Simulation summary

DFT-LDA gives Ag2BInSe4 (I-4, No. 82) a min. optical phonon freq. at Γ (imag. as negative) of 21.66 1/cm.
SevenNet-l3i5 (machine-learned potential) gives YNiAuZn (R3m) a min. optical phonon freq. at Γ (imag. as negative) of 94.81 1/cm.
MACE-MPA-0+D3(BJ) (machine-learned potential) gives BNaO2 (C2/c, No. 15) (fixed AgBO2 cell) a min. optical phonon freq. at Γ (imag. as negative) of 40.88 1/cm.
BLYP predicts that Pt2Si (I4/mmm) has a min. optical phonon freq. at Γ (imag. as negative) of 100.2 1/cm.
rigid-ion Morse (force field) gives Ca2ZrTiO6 (C2/m) a min. optical phonon freq. at Γ (imag. as negative) of 102.3 1/cm.
GFN1-xTB (tight binding) predicts that ordered GaP0.25As0.5Sb0.25 (I-4, No. 82) has a min. optical phonon freq. at Γ (imag. as negative) of 55.28 1/cm.
DFT (PBEsol) predicts that AlBa3Pd3Si2Zn3 (Cm, No. 8) has a min. optical phonon freq. at Γ (imag. as negative) of 49.02 1/cm.
r2SCAN meta-GGA predicts that Co2MnSn (Fm-3m, No. 225) ((001) plane strained biaxially by -1.5%) has a min. optical phonon freq. at Γ (imag. as negative) of 203.2 1/cm.
r2SCAN meta-GGA predicts that CsCu2Cl2I (P21/m) has a min. optical phonon freq. at Γ (imag. as negative) of 27.53 1/cm, a mean high-frequency relative permittivity of 3.447 and a polarization-averaged long-wavelength refractive index of 1.857.
DFT (PBEsol) gives ordered Mg0.2Hg0.2Zn0.6Te (R3m, No. 160) a min. optical phonon freq. at Γ (imag. as negative) of 21.57 1/cm and a κ_L (⊥ c, 300 K) of 3.368 W/mK.
PET-OMat-S (machine-learned potential) gives AlPtTa (I4mm, No. 107) a min. optical phonon freq. at Γ (imag. as negative) of 101.7 1/cm.
MACE-MPA-0 (machine-learned potential) gives Hg3Se2Sn2Te3 (R3m, No. 160) a min. optical phonon freq. at Γ (imag. as negative) of -39.85 1/cm.
HSE06 hybrid DFT gives Cu2Sn2Sr (C2/m, No. 12) (+2% uniaxial deformation along [001], cell otherwise fixed) a min. optical phonon freq. at Γ (imag. as negative) of 89.12 1/cm.
DFT (PBEsol) gives MgBi2ZrO6 (R-3) a min. optical phonon freq. at Γ (imag. as negative) of 86.96 1/cm, a mean high-frequency relative permittivity of 5.880, a polarization-averaged long-wavelength refractive index of 2.425 and a birefringence (n_e − n_o) of 0.026.
PET-OMat-S (machine-learned potential) gives SrGeS2 (R-3m) a min. optical phonon freq. at Γ (imag. as negative) of -40.54 1/cm.
DFT (PBEsol) gives Rb2NaAgTiSe4 (C222) (at 4 GPa) a min. optical phonon freq. at Γ (imag. as negative) of 19.59 1/cm.
DFT (PBEsol) gives ordered In0.75Ga0.25P0.75As0.25 (Pm, No. 6) (at p = 6 GPa) a min. optical phonon freq. at Γ (imag. as negative) of 42.64 1/cm.
r2SCAN meta-GGA predicts that hcp Ti ((10-10) plane strained biaxially by +1.2%) has a min. optical phonon freq. at Γ (imag. as negative) of 144.0 1/cm.
DFT (PBEsol) gives CaHf2O7Zr (C2, No. 5) a min. optical phonon freq. at Γ (imag. as negative) of 43.76 1/cm, a mean high-frequency relative permittivity of 3.839 and a polarization-averaged long-wavelength refractive index of 1.959.
MACE-MPA-0 (machine-learned potential) gives Ca3Nb2O8 (R-3m, No. 166) a min. optical phonon freq. at Γ (imag. as negative) of -54.12 1/cm.
r²SCAN+D3(BJ) predicts that PdS4Se2Ta2 (C2/m, No. 12) has a min. optical phonon freq. at Γ (imag. as negative) of 65.56 1/cm.
SevenNet-l3i5 (machine-learned potential) gives BaIrO6Si (P312, No. 149) a min. optical phonon freq. at Γ (imag. as negative) of 84.98 1/cm.
HSE06 hybrid DFT gives Au2NiZn (Fm-3m, No. 225) a min. optical phonon freq. at Γ (imag. as negative) of 97.63 1/cm.
r2SCAN meta-GGA predicts that cubic Laves phase LaNi2 has a min. optical phonon freq. at Γ (imag. as negative) of 98.82 1/cm.
r2SCAN meta-GGA gives CuHf3Rh2 (P4/mmm, No. 123) (fixed Hf3Co2Cu cell) a min. optical phonon freq. at Γ (imag. as negative) of 70.49 1/cm.
r2SCAN meta-GGA predicts that CrWZr4 (P4/mmm, No. 123) (fixed Ta4WCr cell) has a min. optical phonon freq. at Γ (imag. as negative) of 66.65 1/cm.
DFT (PBEsol) gives ScAgTe2 (P-421m) a min. optical phonon freq. at Γ (imag. as negative) of 47.13 1/cm, a lattice thermal conductivity at 300 K, averaged over x, y and z of 1.463 W/mK, a κ_L (⊥ c, 300 K) of 1.485 W/mK, a lattice thermal conductivity κ_L along c at 300 K of 1.419 W/mK and a mean phonon thermal conductivity κ_ph at 300 K, excluding phonon-isotope scattering of 1.468 W/mK.
r2SCAN meta-GGA predicts that In3PdPt2Zn3Zr3 (Imm2, No. 44) (at p = 10 GPa) has a min. optical phonon freq. at Γ (imag. as negative) of 37.92 1/cm.
DFT (PBEsol) gives AuIr3 (I4/mmm, No. 139) a min. optical phonon freq. at Γ (imag. as negative) of 130.7 1/cm.
r2SCAN meta-GGA gives kesterite Cu2S4SnZn (uniaxial [001] strain of -1.5%) a min. optical phonon freq. at Γ (imag. as negative) of 76.28 1/cm, a lattice thermal conductivity at 300 K, averaged over x, y and z of 9.671 W/mK, a κ_L (⊥ c, 300 K) of 9.573 W/mK, a lattice thermal conductivity κ_L along c at 300 K of 9.866 W/mK and a mean phonon thermal conductivity κ_ph at 300 K, excluding phonon-isotope scattering of 9.782 W/mK. In experiments on unstrained Cu2S4SnZn (I-4), the thermal conductivity is 4.72 W/(m K) (300 K) and the thermal conductivity is 5.1 W/(m K) (single crystal, 295 K, 3-omega method).
PET-MAD-S 1.6 (machine-learned potential) predicts that ordered PbZn2S0.5Se2.5 (Cm, No. 8) has a min. optical phonon freq. at Γ (imag. as negative) of 35.00 1/cm.
rev-vdW-DF2 predicts that InPt2Si2 (C2/m, No. 12) has a min. optical phonon freq. at Γ (imag. as negative) of 63.88 1/cm.